Simulation summary

Compound & Space group & Case & measured & Method & Result \\
\hline
antifluorite sodium sulfide & Fm$\bar{3}$m, cubic & - & - & DFT-PBEsol & calculated bandgap energy 2.41 eV \\
ordered Rb$_{0.5}$Na$_{0.5}$AlH$_2$ & P2$_1$/m, monoclinic & - & - & DFT-r2SCAN & crystallographic density D$_x$ 1.85 g cm⁻³; E$_{compound}$ − E$_{competing}$ phases 83 meV/atom; E$_{coh}$ 2.47 eV/atom \\
CaCrS$_4$ (calcium chromium sulfide) & I4$_1$/amd, tetragonal & - & - & DFT-PBEsol & lowest zone-center optical phonon frequency (negative if imaginary) -53.82 cm^-1 \\
T2-MgAl2C2 & P-3m1 & - & volume = 11.49 Å³/atom (298 K, diffraction) & DFT-r2SCAN & mean atomic volume 11.4 Å³/atom \\
YPt$_5$ intermetallic & P6/mmm, hexagonal & - & - & DFT-PBEsol & crystallographic density D$_x$ 16.61 g cm⁻³; mean nearest-neighbor separation 2.721 angstrom; cell parameter a 5.277 angstrom; cell length c 4.410 angstrom; Pt-site bond distance averaged over the first neighbor shell 2.666 angstrom \\
γ-gallium selenide & R3m, rhombohedral & 2D slab, 4 layers & - & PET-OMAD-S+D3(BJ) (machine-learned potential) & cleaving energy 0.48 J m-2 \\
Cr$_3$O$_5$ (chromium oxide) & C2/c, monoclinic & - & - & DFT-r2SCAN & maximum on-site magnetic moment 2.22 μB; spontaneous magnetization 1.19 T; absolute DOS spin polarization at E$_F$ 100 %; energy of the lowest non-ferromagnetic order relative to the ferromagnetic state 51 meV per magnetic atom \\
GaAl$_2$N$_3$ (gallium aluminum nitride) & P3m1, trigonal & -2% biaxial strain in the (0001) plane & - & PET-OMAD-S+D3(BJ) (machine-learned potential) & mean atomic volume 10.3 Å³/atom \\